Simulation summary

formula; space group; case; theory; remark; top optical phonon [cm⁻¹]; measured
Li2ScGaTe4; I-4, no. 82; -; r2SCAN meta-GGA; without LO-TO splitting; 298; -
ScSnSbTe4; R3m, no. 160; -; r²SCAN+rVV10; without LO-TO splitting; 232; -
AgCdAlTe3; Cm, no. 8; -; PET-OMat-S (machine-learned potential); without LO-TO splitting; 314; -
MnFeSn; Pnma, no. 62; -; r2SCAN meta-GGA; "doubtful; without LO-TO splitting"; 242; -
Fe2As; P4/nmm, no. 129; -; r2SCAN meta-GGA; without LO-TO splitting; 283; -
MgGaCrS4; Imma, no. 74; -; r2SCAN meta-GGA; without LO-TO splitting; 389; -
Li2CdSiS2Te2; C2, no. 5; -; r2SCAN meta-GGA; without LO-TO splitting; 507; -
BaPbSO6; P312, no. 149; on the lattice of RaPbSO6; HISS+SOC; without LO-TO splitting; 775; -
Mg3Pd3P4; P-43m, no. 215; -; MACE-MPA-0 (machine-learned potential); without LO-TO splitting; 313; -
Ti4N; Pm-3m, no. 221; -; PET-OMAD-S (machine-learned potential); without LO-TO splitting; 617; -
TaMoIr2; I-4m2; on the lattice of TaFeIr2; r2SCAN meta-GGA; without LO-TO splitting; 226; -
TaNi6Sn; P4/mmm; -; MACE-MPA-0 (machine-learned potential); without LO-TO splitting; 246; -
LiTlRuH6; P312, no. 149; -; DFT (PBEsol); without LO-TO splitting; 1999; -
MgZn2(AsO4)2; P2_1/c, no. 14; -; r2SCAN meta-GGA; without LO-TO splitting; 906; -
MnAlCrO4; Imma; -; r²SCAN+U; without LO-TO splitting; 727; -
SrTi4(PO4)6; R-3; -; r2SCAN meta-GGA; without LO-TO splitting; 1211; -
SnV2O6; P-31m; -; r²SCAN+U; without LO-TO splitting; 739; -
Y(CH3ON)2(HCO2)3; C2, no. 5; -; r2SCAN meta-GGA; without LO-TO splitting; 3550; -
CMo2; P-3m1, no. 164; -; AM05; without LO-TO splitting; 630; -
N; P6_3/mmc, no. 194; +4.5% uniaxial strain along [11-20]; DFT-LDA; without LO-TO splitting; 2290; unstrained N2 (Pa-3): highest zone-centre phonon 2328 cm⁻¹ (Raman)
Na2HfWO6; R-3; -; HSE06 hybrid DFT; without LO-TO splitting; 957; -
type-II clathrate Ge; Fd-3m, no. 227; -; r2SCAN meta-GGA; without LO-TO splitting; 287; Ge (diamond type, Fd-3m): highest zone-centre phonon 301 cm⁻¹ (Raman scattering)
AgCu2SbTe4; I-42m; -; SevenNet-l3i5 (machine-learned potential); without LO-TO splitting; 165; -
C4H3IN2; Pnma, no. 62; -; PET-MAD-S 1.6+D3(BJ) (machine-learned potential); without LO-TO splitting; 3172; -
rutile NbO2; -; at 2.5 GPa; DFT (PBEsol); without LO-TO splitting; 679; -
Li2Ga2S3Se; C2, no. 5; -; PET-OMAD-S (machine-learned potential); without LO-TO splitting; 383; -
HgCrF6; R-3, no. 148; -; PET-OMat-S (machine-learned potential); without LO-TO splitting; 609; -
AgHfF5; Immm, no. 71; -; r2SCAN meta-GGA; "has imaginary modes; without LO-TO splitting"; 616; -
InGa5PBi5; Pmm2, no. 25; -; r2SCAN meta-GGA; without LO-TO splitting; 282; -
L12 TiPd3; Pm-3m, no. 221; +1% biaxial strain in the (001) plane; r2SCAN meta-GGA; without LO-TO splitting; 213; -
ThOSe; P4/nmm, no. 129; -; r2SCAN meta-GGA; without LO-TO splitting; 446; -
CsNaHgSe2; I-4m2, no. 119; on the lattice of CsNaHgTe2; vdW-DF-C09; without LO-TO splitting; 208; -